Calculated properties

| Crystal | Space group | System | Theory | Remark | Result | lab value |
|---|---|---|---|---|---|---|
| orthorhombic Ag2 Hg1 S2 Se2 Sn1 | Fmm2, #42 | - | PET-OMat-S (machine-learned potential) | - | min. optical phonon freq. at Γ (imag. as negative) 25.32 cm⁻¹; Tr(κ_L)/3 at 300 K 0.724 W m⁻¹ K⁻¹; isotropic average of the lattice thermal conductivity tensor at 300 K in the absence of isotopic disorder 0.726 W m⁻¹ K⁻¹ | - |
| HfNb3Fe3RuAl16 | P4mm | - | DFT (r2SCAN) | the magnetic order is undecided | magnetic moment per atom 0.3 μ_B/atom | - |
| monoclinic Cu1 Zr2 | C2/m, #12 | 7.5 GPa | PET-MAD-S 1.6 (machine-learned potential) | - | min. optical phonon freq. at Γ (imag. as negative) 88.04 cm⁻¹ | - |
| orthorhombic Hf1 Rh6 Zn5 | Cmmm, #65 | - | DFT (r2SCAN) | - | G 81.6 GPa; Young's modulus 215 GPa; Poisson coefficient 0.32; crystal density 11.2 g/cm³; bulk modulus under hydrostatic loading 196 GPa; universal anisotropy 0.42 | - |
| NaHgSbSe4 | I-4 | - | MACE-MPA-0 (machine-learned potential) | doubtful: it relaxed to a cell whose proportions differ from the given one's by over 8% | min. optical phonon freq. at Γ (imag. as negative) 26.38 cm⁻¹ | - |
| orthorhombic Cs1 O3 P1 | Pnma, #62 | - | DFT (r2SCAN) | - | atomic volume 20 Å3/atom | - |
| α-quartz BeF2 | P3_121, #152 | - | r2SCAN0 | - | atomic volume 11 Å3/atom | volume = 11.21 Å³/atom (100 K, diffraction) |
| CaSnO3/PbTiO3 on PrScO3(001) | - | - | a dielectric-dependent hybrid+SOC | this method failed a lab check: barrier for electrons | E_c(second layer) - E_c(first layer) -0.433 eV | - |
| monoclinic C7H12O4 | C2, #5 | - | r2SCAN+rVV10 | - | electron mass 6° off the c-axis 5.4 m_0; electron effective mass m_e* along the b direction 14 m_0; electron eff. mass (6° off the (100) normal) 19 m_0 | - |
| tetragonal Ge2 La1 Pt1 Rh1 | P4/nmm, #129 | - | DFT (r2SCAN) | - | worst-axis ρ_0λ 128 ×10⁻¹⁶ Ω m² | - |
| hexagonal S1 Sn2 Ti6 | P-62m, #189 | - | DFT (r2SCAN) | - | worst-axis ρ_0λ 40.9 ×10⁻¹⁶ Ω m² | - |
| Sc6GeTe5 | C2/m | - | DFT (r2SCAN) | - | plasma energy 2.91 eV; RMS Fermi velocity 3.53 ×10⁵ m/s; ρλ 21.6 ×10⁻¹⁶ Ω m²; plasma frequency along the direction where it is lowest 2.72 eV; maximum Drude plasma frequency 3.09 eV; ρ × λ (best axis) 19.5 ×10⁻¹⁶ Ω m² | - |
| orthorhombic Np1 S4 Sr2 | Pbam, #55 | - | r2SCAN+rVV10 shifted to the HSE06 gap | - | calculated absorption onset relative to the band gap 0.15 eV; direct absorption edge (α = 10 μm⁻¹) 3.09 eV; direct contribution to the absorption coefficient at 589 nm 0.00 per μm; maximum theoretical PV efficiency for a 0.5-micrometer-thick absorber (direct absorption only) 8.9 % | - |
| monoclinic Al2 Cu2 S1 Te3 | C2, #5 | V(Te) defect, at (0, 0.73, 0), Wyckoff 2a | r2SCAN+rVV10 with HSE06 band edges | further charges may be stable | ZPL position for hole capture by a center of charge -1 1.15 eV; relaxation energy for hole capture in charge state -1 0.15 eV; PL peak position for radiative hole capture by the -1 charge state 1.00 eV; 300 K emission peak width (FWHM) for capture of a VBM hole by the -1 charge state 0.22 eV | - |
| orthorhombic Cs1 Cu1 O1 | Cmcm, #63 | temperature: 900, bands: hse06, carriers: electrons, doping: 19 | AMSET without the carriers' screening of phonons (r2SCAN's bands fitted to HSE06's, with spin-orbit coupling) | - | thermoelectric power from AMSET for 10¹⁹ electrons/cm³ at 900 K -521 μV K⁻¹; AMSET-calculated power factor (PF) at 900 K, maximised over electron concentration 4.1 μW/(cm K²); n-type PF_max at 900 K (AMSET, best axis) 6.8 μW/(cm K²); AMSET n-type PF_best/PF_worst at 900 K and the optimal doping for the best axis 4.7; peak dimensionless figure of merit for electron carriers at 900 K with an assumed phonon thermal conductivity κ_ph 0.31 | - |
| V36Au12C25 | C2/m | - | DFT (r2SCAN) | - | magnetic moment per atom 0.0 μ_B/atom | - |
| Sr2SnO4 | Cmce | Sb on Sn's site, in the growth that favours it most | r2SCAN with HSE06 band edges | further charges may be stable | formation energy at the VBM for charge state +1 -3.13 eV; formation energy at the VBM for charge state -1 5.61 eV | - |
| monoclinic C7H11MnN2O4P | P2_1, #4 | - | r2SCAN+rVV10 | - | E_hull 150 meV atom⁻¹; E_coh 4.73 eV per atom; crystal density 1.90 g/cm³ | - |
| monoclinic Se1 Te1 Zr1 | P2_1/m, #11 | - | r2SCAN+D3(BJ) | - | a 6.586 Å; b-axis length 3.891 Å; unit-cell edge length c 6.735 Å; crystal density 5.734 g/cm³; average nearest-neighbour interatomic distance 2.752 Å; angle β between the conventional lattice vectors a and c 91.76 deg | - |
| trigonal Fe2 O9 Sc1 Sr3 | P-3m1, #164 | - | r2SCAN+U | - | log-log slope of magnetic moment versus volume 0.60; bulk modulus under hydrostatic loading 151 GPa | - |
| TmNiBi | F-43m | - | DFT (r2SCAN) | - | phonon contribution to the Helmholtz free energy (T = 50 K) 22 meV atom⁻¹; phonon contribution to the Helmholtz free energy (T = 100 K) 17 meV atom⁻¹; phonon contribution to the Helmholtz free energy (T = 200 K) -7 meV atom⁻¹; phonon contribution to the Helmholtz free energy (T = 298 K) -43 meV atom⁻¹; phonon contribution to the Helmholtz free energy (T = 600 K) -197 meV atom⁻¹; phonon contribution to the Helmholtz free energy (T = 1000 K) -461 meV atom⁻¹ | - |
| calcium ferrite-type CaAl2O4 | - | Ca vacancy migration, ion charge: 2, path: the easiest | HSE06 on a learned potential's paths | - | E_m 1.08 eV | - |
| C12H15NO5 | P21 | - | hybrid DFT (HSE06) | - | calculated band gap E_g 3.5 eV | - |
| tetragonal C1 Ti2 | I4_1/amd, #141 | O(C) defect, substitution level 1/8 | hybrid DFT (HSE06) | - | electronic DOS in a window of about ±0.4 eV centered on the Fermi energy 0.373 states/eV per atom | - |
| trigonal Ga2 Mg2 S3 Se2 | P-3m1, #164 | hole transport | HSE06+SOC | - | thermoelectric power at 900 K and a carrier density of 1e+18 cm⁻³ 744 μV K⁻¹; thermoelectric power at 900 K and a carrier density of 1e+19 cm⁻³ 546 μV K⁻¹; thermoelectric power at 900 K and a carrier density of 1e+20 cm⁻³ 348 μV K⁻¹; thermoelectric power at 900 K and a carrier density of 1e+21 cm⁻³ 155 μV K⁻¹ | - |
| Bi3InMo2O12 | C2/c | at 300 K | DFT (r2SCAN) | - | lattice contribution to the thermal conductivity 1.4 W m⁻¹ K⁻¹; κ_lat without phonon-isotope scattering 1.4 W m⁻¹ K⁻¹; κ_L at 100 nm grain size 1.2 W m⁻¹ K⁻¹; phonon thermal diffusivity D_ph 0.63 mm²/s; volumetric heat capacity at constant volume 2.29 MJ/(m³ K); heat-capacity-weighted anharmonic phonon linewidth as a percentage of frequency 3.3 | - |
| tetragonal Ag7 Au8 Ba1 F32 | I422, #97 | - | PBE0 | - | calculated band gap E_g 0.0 eV | - |
| Ni3InAl2 | P4/mmm | - | DFT (r2SCAN) | - | atomic volume 13 Å3/atom | - |
| rhombohedral Ba4 O12 Re2 Y1 | R-3m, #166 | - | hybrid DFT (HSE06) | - | calculated band gap E_g 0.2 eV | - |
| orthorhombic Ba1 Cd1 Se4 Si1 | Fdd2, #43 | - | hybrid DFT (HSE06) | - | calculated band gap E_g 3.4 eV | - |
| LaPt4Zn | P-6m2 | - | SG4 | - | min. optical phonon freq. at Γ (imag. as negative) 36.11 cm⁻¹ | - |
| tetragonal As4 Mg2 Si1 Sn1 | I-4, #82 | H(i) defect, under the most favorable growth conditions for the defect | r2SCAN+rVV10 with HSE06 band edges | further charges may be stable | defect formation energy with E_F halfway between the VBM and CBM 1.65 eV | - |